Calculations on triclinic Na₂FeU₂(C₂O₄)₆·4H₂O (#2) with r²SCAN+U yield an elastic constant (C24) of 5.1 GPa, an elastic constant (C25) of -1.6 GPa, an elastic constant (C26) of -4.9 GPa, an elastic constant (C34) of 1.4 GPa, an elastic constant (C35) of -3.4 GPa and an elastic constant (C36) of -7.7 GPa.

Calculations on orthorhombic Zn₄La₂CaSi₄ (#71) with DFT-r2SCAN yield a reflectance (450 nm) of 49 %, a reflectance (550 nm) of 51 %, a reflectance (633 nm) of 50 % and a reflectance (650 nm) of 50 %.

Calculations on Zr2Co3Ni (R-3m) (-0.75% biaxial strain in the (10-10) plane) with DFT-HSE06 yield a volume of 13.2 Å³ per atom.

With GW (G0W0@r²SCAN), we obtain for hexagonal ordered Cs₀.₅Rb₀.₅AgNO₃F (#187) a computed band gap of 4.92 eV.

With r²SCAN+rVV10, we obtain for rhombohedral In₆Se₃S₂ (#166) (300 K) (remark: metallic, and in good metals electrons carry most of the heat; the lattice part leaves out scattering by electrons, so may be too high) a lattice thermal conductivity within one 100 nm grain (a) of 0.76 W/(m K), a lattice thermal conductivity within one 100 nm grain (b) of 0.76 W/(m K) and a lattice thermal conductivity within one 100 nm grain (c) of 0.38 W/(m K).

Calculations on tetragonal PdIr₃Y₄ (#123) with DFT-PBEsol (remark: without LO-TO splitting) yield a top optical phonon of 210 cm⁻¹.

As measured, the (101) surface of TiO2 (I41/amd) has a surface ionisation energy of 8.07 eV ((101) face, photoelectron spectroscopy). With DFT-r2SCAN, we obtain for the (101) surface of anatase TiO2 (I41/amd) a surface ionization energy of 7.74 eV.

Calculations on orthorhombic PtPdS₂ (#53) with DFT-r2SCAN yield an electrons per atom (filled shells, Pd 4d) of 8.9, a band centre from the valence band top (filled shells, Pd 4d) of -2.74 eV, an electrons per atom (filled shells, Pt 5d) of 8.7, a band centre from the valence band top (filled shells, Pt 5d) of -2.78 eV, an electrons per atom (filled shells, S 3p) of 4.4 and a band centre from the valence band top (filled shells, S 3p) of -4.27 eV.